Q: What does r2SCAN+rVV10 give for Si₁₇.₈La₁₃.₉Zr₃.₉O₆₄.₃ glass (remark: a learned potential made the glass)?
A: The dens. is 4.45 g cm⁻³.

Q: What does r2SCAN meta-GGA give for Ca2Mg(CO3)3 (P31c, no. 159)?
A: The electron occupation of the 2p subshell per carbon atom is 1.4, the centre of gravity of the occupied C 2p states with respect to the top of the valence band is -5.98 eV, the electron occupation of the 2p subshell per oxygen atom is 4.9 and the centre of gravity of the occupied O 2p states with respect to the top of the valence band is -3.11 eV.

Task: estimate the HSE06 hybrid DFT result for Li2CaNb4O8 (lithium calcium niobium oxide) (P-62m, no. 189).
Answer: net magnetic moment μ 0.00 μB per atom

Q: What does r2SCAN+rVV10 give for a film of TiAlN2(001) (P4/mmm) [rock salt (100)] on InSe(0001) (R3m) (remark: this method failed a lab check: work of separation)?
A: The ideal work of separation is 0.945 J m-2.

Task: estimate the HSE06 hybrid DFT result for CaNiPd3O8 (R-3m).
Answer: high-frequency dielectric constant ε∞ 5.44, refractive index 2.33, birefringence δ 0.900, below-gap reflectance 0.160 and electronic polarizability 24.8 Å³ per formula unit

Q: What does a hybrid's calculation of manganese's light (HSE06 ΔSCF on r2SCAN+U's structure, scaled to measurement) give for AgMg2F5 (silver magnesium fluoride) (Cmcm, no. 63)?
A: The Mn²⁺ emission energy is 2.199 eV.

Task: estimate the r2SCAN meta-GGA result for a (2 1 1)-oriented surface of Pd13S2 (palladium sulfide) (P-1, no. 2).
Answer: surface formation energy 1.14 J m-2

Q: What does r2SCAN+rVV10 give for ZnIn2Se2S2 (C2, no. 5)?
A: The centre of gravity of the occupied Se 4p states with respect to the top of the valence band is -2.16 eV, the electron occupation of the 3p subshell per sulfur atom is 4.8 and the centre of gravity of the occupied S 3p states with respect to the top of the valence band is -2.45 eV.